DFT results

formula  space group  theory  result  experiment
B₄C  Cm  r²SCAN  mean phonon frequency (B) 740 cm-1; mean phonon frequency (C) 792 cm-1  -
CrPSeS₃  C2/m  r2SCAN+rVV10  mean phonon frequency (Cr) 232 cm-1; mean phonon frequency (P) 391 cm-1; mean phonon frequency (Se) 165 cm-1; mean phonon frequency (S) 256 cm-1  -
PrBi₂O₄Cl  P4/mmm  r²SCAN  mean phonon frequency (Pr) 145 cm-1; mean phonon frequency (Bi) 110 cm-1; mean phonon frequency (O) 380 cm-1; mean phonon frequency (Cl) 107 cm-1  -
Er₃NiGaS₇  P6₃  r²SCAN  mean phonon frequency (Er) 98 cm-1; mean phonon frequency (Ni) 155 cm-1; mean phonon frequency (Ga) 193 cm-1; mean phonon frequency (S) 249 cm-1  -
wurtzstannite Cu₂MnGeSe₄  -  r²SCAN  mean phonon frequency 150 cm-1; Debye temperature of the mean phonon frequency 288 K; widest phonon gap 27 cm-1; zero point energy 27.9 meV/atom; isochoric specific heat at 298 K 0.332 J/(g K)  -
Na₄UO₅  I4/m  r²SCAN  mean phonon frequency (Na) 212 cm-1; mean phonon frequency (U) 159 cm-1; mean phonon frequency (O) 375 cm-1  -
NdPS  Pnma  r²SCAN  mean phonon frequency (Nd) 118 cm-1; mean phonon frequency (P) 266 cm-1; mean phonon frequency (S) 242 cm-1  -
AgS₂O₆F₂  P2₁/c  r²SCAN  mean phonon frequency (Ag) 129 cm-1; mean phonon frequency (S) 660 cm-1; mean phonon frequency (O) 504 cm-1; mean phonon frequency (F) 340 cm-1  -
K₂MgZn₂Se₄  C2/m  r2SCAN+rVV10  mean phonon frequency (K) 111 cm-1; mean phonon frequency (Mg) 189 cm-1; mean phonon frequency (Zn) 141 cm-1; mean phonon frequency (Se) 132 cm-1  -
G-phase Ta₆Ni₁₆Si₇  -  r²SCAN  mean phonon frequency (Ta) 123 cm-1; mean phonon frequency (Ni) 222 cm-1; mean phonon frequency (Si) 354 cm-1  -
SmPS₄  I4₁/acd  r²SCAN  mean phonon frequency (Sm) 99 cm-1; mean phonon frequency (P) 419 cm-1; mean phonon frequency (S) 246 cm-1  -
Hf₂Ag  I4/mmm  r²SCAN  mean phonon frequency (Hf) 121 cm-1; mean phonon frequency (Ag) 94 cm-1  -
BaRuO₄  P2₁/c  r²SCAN  mean phonon frequency (Ba) 92 cm-1; mean phonon frequency (Ru) 229 cm-1; mean phonon frequency (O) 379 cm-1  -
MnFeF5·2H2O  Imma  r2SCAN+U  mean phonon frequency (Mn) 195 cm-1; mean phonon frequency (Fe) 279 cm-1; mean phonon frequency (O) 378 cm-1; mean phonon frequency (H) 1672 cm-1; mean phonon frequency (F) 275 cm-1  -
KBS2O8  P4/ncc  r²SCAN  mean phonon frequency (K) 115 cm-1; mean phonon frequency (B) 831 cm-1; mean phonon frequency (S) 688 cm-1; mean phonon frequency (O) 550 cm-1  -
BaSrLaBiO₆  Pc  r²SCAN  mean phonon frequency (Ba) 100 cm-1; mean phonon frequency (Sr) 158 cm-1; mean phonon frequency (La) 122 cm-1; mean phonon frequency (Bi) 159 cm-1; mean phonon frequency (O) 348 cm-1  -
La₃AgSiSe₇  P6₃  r²SCAN  mean phonon frequency (Ag) 100 cm-1; mean phonon frequency (La) 100 cm-1; mean phonon frequency (Si) 364 cm-1; mean phonon frequency (Se) 138 cm-1  -
Li₂S  Pnma  r²SCAN  mean phonon frequency (Li) 319 cm-1; mean phonon frequency (S) 205 cm-1  -
Mg(OH)F  Pnma  r²SCAN  mean phonon frequency (Mg) 338 cm-1; mean phonon frequency (O) 449 cm-1; mean phonon frequency (H) 1674 cm-1; mean phonon frequency (F) 289 cm-1  -
Ta₅N₆  P6₃/mcm  r²SCAN  mean phonon frequency (Ta) 161 cm-1; mean phonon frequency (N) 558 cm-1  -
SiTe₂  P2₁/c  r2SCAN+rVV10  mean phonon frequency (Si) 322 cm-1; mean phonon frequency (Te) 96 cm-1  -
Sr₂CaTe₃  Immm  r2SCAN+rVV10  mean phonon frequency (Sr) 110 cm-1; mean phonon frequency (Ca) 146 cm-1; mean phonon frequency (Te) 91 cm-1  -
antiperovskite Sc₃AlC  Pm-3m  r²SCAN  mean phonon frequency 275 cm-1; Debye temperature of the mean phonon frequency 528 K; widest phonon gap 75 cm-1; zero point energy 51.2 meV/atom; isochoric specific heat at 298 K 0.609 J/(g K)  -
BaGe2O5  Cmce  r²SCAN  mean phonon frequency (Ba) 111 cm-1; mean phonon frequency (Ge) 284 cm-1; mean phonon frequency (O) 468 cm-1  -
stannite Cu₂CoSnSe₄  -  r²SCAN  mean phonon frequency 147 cm-1; Debye temperature of the mean phonon frequency 282 K; widest phonon gap 9 cm-1; zero point energy 27.3 meV/atom; isochoric specific heat at 298 K 0.306 J/(g K)  Debye temperature = 236 K (stannite, ceramic, 97% dense, 300 K, from elastic constants, ultrasonic)
Er₃BeCrS₇  P6₃  r²SCAN  mean phonon frequency (Er) 99 cm-1; mean phonon frequency (Be) 484 cm-1; mean phonon frequency (Cr) 233 cm-1; mean phonon frequency (S) 252 cm-1  -
CoRu  Pmma  r²SCAN  mean phonon frequency (Co) 206 cm-1; mean phonon frequency (Ru) 184 cm-1  -
Zn(O₂)F₂  P2/c  r2SCAN+rVV10  mean phonon frequency (Zn) 183 cm-1; mean phonon frequency (O) 340 cm-1; mean phonon frequency (F) 304 cm-1  -
LuAu₂  I4/mmm  r²SCAN  mean phonon frequency (Lu) 110 cm-1; mean phonon frequency (Au) 81 cm-1  -
VO₂F  Pnma  r2SCAN+rVV10  mean phonon frequency (V) 372 cm-1; mean phonon frequency (O) 466 cm-1; mean phonon frequency (F) 318 cm-1  -
BiInTeO₆  P-31c  r²SCAN  mean phonon frequency (Bi) 90 cm-1; mean phonon frequency (In) 175 cm-1; mean phonon frequency (Te) 252 cm-1; mean phonon frequency (O) 427 cm-1  -
CdZn₄S₅  P3m1  r²SCAN  mean phonon frequency (Cd) 106 cm-1; mean phonon frequency (Zn) 147 cm-1; mean phonon frequency (S) 266 cm-1  -